Computed values

With r2SCAN with HSE06 band edges, we obtain for an oxygen self-interstitial (O_i) in BaPdTeO6 (P312, trigonal) a spectral width of the emission at T = 300 K (e⁻ capture, initial q = +1) of 0.61 eV.
With r2SCAN meta-GGA, we obtain for BiTeO4 (Cc, monoclinic) an elastic constant C11 of 146 GPa, an elastic constant C12 of 33.8 GPa, an elastic constant C13 of 80.9 GPa, an elastic constant C22 of 110 GPa, an elastic constant C23 of 64.1 GPa and an elastic constant C33 of 140 GPa.
Calculations on Hf7As2P2 (Imm2) with r2SCAN meta-GGA yield a formation enthalpy of -1.04 eV atom⁻¹.
With r2SCAN meta-GGA, we obtain for Lu3Ru2Al (P4/mmm) (-1.2% biaxial strain in the (001) plane) a volume per atom of 19.3 Å^3/atom.
Calculations on Sn2Se3 (Cc) (at 300 K) with r2SCAN+rVV10 yield a κph of 0.62 W/(m K), a κL (isotopically pure) of 0.62 W/(m K), a lattice thermal conductivity of a polycrystal with 100 nm grains of 0.54 W/(m K), a phonon thermal diffusivity of 0.48 mm²/s, a volumetric heat capacity at constant volume of 1.27 MJ/(m³ K) and a heat-capacity-weighted relative anharmonic linewidth (% of phonon frequency) of 3.8.
Calculations on CsGaGeSe3 (Cmcm, orthorhombic) with r2SCAN+rVV10 shifted to the HSE06 gap yield a refractive index na at 589 nm of 3.09, a b-axis refractive index at 589 nm of 2.76 and a n (E ∥ c, λ = 589 nm) of 2.82.
With PET-OMat-S+D3(BJ) (machine-learned potential), we obtain for In2Al2PAs3 (R3m, rhombohedral) (+2.25% shear strain between [1-100] and [11-20]) a lowest optical phonon frequency at Γ (imaginary shown as negative) of 37.98 1/cm.
Calculations on MgIrGa (I4mm, tetragonal) (+2% biaxial strain in the (001) plane, other dimensions held) with HSE06 hybrid DFT yield a lowest optical phonon frequency at Γ (imaginary shown as negative) of 157.0 1/cm.
Experimentally, unstrained BN (zinc blende, F-43m) has a band gap of 6.36 eV (8 K, luminescence excitation spectroscopy). With HSE06 hybrid DFT, we obtain for cubic boron nitride (-2.4% uniaxial strain along [001]) a computed band gap of 5.29 eV.
Calculations on Pa8ZrS17 (C2/m, monoclinic) with r2SCAN meta-GGA yield an avg. Bader charge (Pa) of 2.21 e, an avg. Bader charge (Zr) of 2.08 e and an avg. Bader charge (S) of -1.16 e.
With r2SCAN+rVV10, we obtain for CsTl2AcBr6 (R3, rhombohedral) a n(Ac 5f) per atom summed over filled states of 0.4, a DOS-weighted average of E − E_VBM over occupied Ac 5f states of -1.40 eV, a n(Br 4p) per atom summed over filled states of 5.4 and a DOS-weighted average of E − E_VBM over occupied Br 4p states of -1.55 eV.
Experimentally, CdSiP2 (I-42d) has a band gap of 2.2 eV. With TASK, we obtain for cadmium silicon phosphide chalcopyrite a computed band gap of 2.12 eV.
Calculations on amorphous Si0.693C0.307:H (25 at.% H, 2.187 g/cc) with r2SCAN+rVV10 (remark: a learned potential made the glass) yield a calculated pressure of -1.2 GPa.
With r2SCAN + spin-orbit coupling, we obtain for holes in Ag3PO4 (P-43n) (remark: The undoped crystal's own electrons and holes change the coefficient by 10 μV/K or more up to 10¹⁸ per cm³ at 600 K and up to 10²⁰ at 900 K, and the second set's often at heavier doping and lower temperature too. Those values, of which some even have their sign reversed, hang on the gap, and on giving electrons and holes the same relaxation time. r2SCAN usually makes a gap too narrow. HSE06 gives these bands a gap of 1.76 eV) a thermoelectric power at 600 K and a carrier density of 1e+18 cm⁻³ of 258 μV K⁻¹, a thermoelectric power at 600 K and a carrier density of 1e+19 cm⁻³ of 544 μV K⁻¹, a thermoelectric power at 600 K and a carrier density of 1e+20 cm⁻³ of 357 μV K⁻¹ and a thermoelectric power at 600 K and a carrier density of 1e+21 cm⁻³ of 171 μV K⁻¹.
Calculations on MnTaS4 (C2/m, monoclinic) with r2SCAN+rVV10 yield a partial DOS of Mn 3d states at EF per eV and Mn atom of 0.33, a partial DOS of Ta 5d states at EF per eV and Ta atom of 0.60 and a partial DOS of S 3p states at EF per eV and S atom of 0.18.
Calculations on an excess electron self-trapped as a small polaron in ZnGa2SiAs4 (I-42m, tetragonal) with r2SCAN meta-GGA (remark: no self-trapped carrier was found) yield an energy gain of the trapped state over the delocalized state of 0.00 eV.
Calculations on amorphous Si27Al12.1O38.4N22.5 with r2SCAN+rVV10 (remark: a learned potential made the glass) yield a mass density ρm of 2.820 g/cm³, a tensile modulus of 151.235 GPa, an average cation coordination number of 4.069, a mean nearest-neighbour bond distance of 1.727 Å and an energy of formation ΔEf of -2.244 eV atom⁻¹.
With r2SCAN meta-GGA, we obtain for Ca2Os3B5 (C2, monoclinic) a n(Os 5d) per atom summed over filled states of 7.0, a centroid of the occupied Os 5d PDOS (EF = 0) of -3.53 eV, a n(B 2p) per atom summed over filled states of 2.6 and a centroid of the occupied B 2p PDOS (EF = 0) of -4.49 eV.
Calculations on MnIn31P32 (P-43m, cubic) with r2SCAN meta-GGA (remark: the magnetic order is undecided) yield a net magnetic moment μ of 0.06 μB per atom.
Calculations on Zr2Ru5GaB2 (P4/mbm, tetragonal) with r2SCAN meta-GGA yield an average Bader volume of Zr of 12.2 Å³, an average Bader volume of Ru of 16.2 Å³, an average Bader volume of Ga of 12.3 Å³ and an average Bader volume of B of 7.7 Å³.
Calculations on CaIrRuSi2 (I-4m2) (on the lattice of CaIrRuGe2) with HSE06 hybrid DFT yield a near-Fermi-level density of states (DOS, window half-width ≈ 0.2 eV) of 0.352 states/eV per atom.
Calculations on a missing nitrogen atom (v_N) in ZnWN2 (P6_3/mmc, hexagonal) with r2SCAN with HSE06 band edges yield an E_ZPL (electron capture, initial charge 0) of 0.49 eV, a Franck-Condon shift dFC for capture of an electron by a center of charge 0 of 0.25 eV, an average phonon energy for electron capture in charge state 0 of 43 meV, a lower bound on the Huang–Rhys factor S for electron capture in charge state 0 of 5.9 and a classical nonradiative multiphonon (NMP) barrier for electron capture in charge state 0 of 0.06 eV.
Calculations on CaPdAl (P-62m, hexagonal) with r2SCAN meta-GGA yield a reflection dip wavelength λ_dip of 400 nm and a reflectance at the dip of 38 %.
Calculations on the (100) surface plane of In2GaAs3 (Cmc2_1, orthorhombic) (4.1 Å film) with rev-vdW-DF2 yield a surface electron affinity of 3.48 eV.